Simulation summary

With DFT (r2SCAN), we obtain for Na2Ba2Pt12Ga3 [C2/m] a ρ_calc of 13.97 g/cm3, an energy relative to competing phases of 52 meV atom⁻¹, a cohesion energy of 4.96 eV atom⁻¹ and an electronic density of states at the Fermi level N(EF) of 0.41 per eV per atom.
With DFT (r2SCAN), we obtain for cubic Cu2LiP [Fm-3m, No. 225] a ρ_calc of 5.88 g/cm3, a cohesion energy of 3.42 eV atom⁻¹ and an electronic density of states at the Fermi level N(EF) of 0.033 per eV per atom.
Calculations on trigonal ZnBe2As2 [P-3m1, No. 164] with DFT (r2SCAN) yield a ρ_calc of 5.08 g/cm3, an energy relative to competing phases of 79 meV atom⁻¹ and an electronic density of states at the Fermi level N(EF) of 0.11 per eV per atom.
Calculations on tetragonal PbAu2C4N4 [I4/mmm, No. 139] with r2SCAN+rVV10 yield a ρ_calc of 6.18 g/cm3, an energy relative to competing phases of 363 meV atom⁻¹ and a cohesion energy of 5.19 eV atom⁻¹.
Calculations on rutile ZnF2 [P4_2/mnm, No. 136] (at 16 GPa) with DFT (PBEsol) yield a cell volume per atom of 10.4 Å^3/atom. Experiment gives ZnF2 (P42/mnm) at ambient pressure a volume of 11.56 Å³/atom (diffraction).
Calculations on PbMn2O6 [P-31m] with r2SCAN+U yield a formation energy per atom of -1.61 eV atom⁻¹.
Calculations on hexagonal RhYP [P6_3/mmc, No. 194] with PET-OMAD, quasi-harmonic to first order, on a structure that the potential relaxed and DFT didn't yield a thermal expansion coefficient along the c axis at 300 K from a machine-learned potential of 6.9 ppm/°C.
Calculations on tetragonal EuCa4O5 [P4/nmm, No. 129] with DFT (r2SCAN) yield a ρ_calc of 4.56 g/cm3, an energy relative to competing phases of 17 meV atom⁻¹, a cohesion energy of 5.64 eV atom⁻¹ and an electronic density of states at the Fermi level N(EF) of 0.09 per eV per atom.
With vdW-DF-cx, we obtain for orthorhombic Ag2BrCl [Amm2, No. 38] a cell volume per atom of 22.0 Å^3/atom.
With DFT (PBE), we obtain for alpha-PbO2-type SnO2 [Pbcn, No. 60] a length of lattice vector a of 4.789 angstrom, a lattice parameter b of 5.825 angstrom, a unit-cell edge length c of 5.305 angstrom, a ρ_calc of 6.764 g/cm3, an average distance from each atom to its closest neighbor of 2.064 angstrom and an average distance between O and its 3 nearest neighbours of 2.096 angstrom. In the lab, SnO2 (Pbcn) shows a = 4.714, b = 5.727, c = 5.214 Å (powder, X-ray diffraction, on the paper's own axes). In the lab, SnO2 (cassiterite, P42/mnm) shows a density of 6.992 g/cm³ (299 K, X-ray diffraction).
Calculations on monoclinic FeCuNa2O4 [C2/m, No. 12] with r2SCAN+U yield a min(E_non-FM) − EFM of -2 meV per magnetic atom.
Calculations on trigonal VMoC [P3m1, No. 156] with DFT (r2SCAN) yield a bulk modulus B0 of 260 GPa.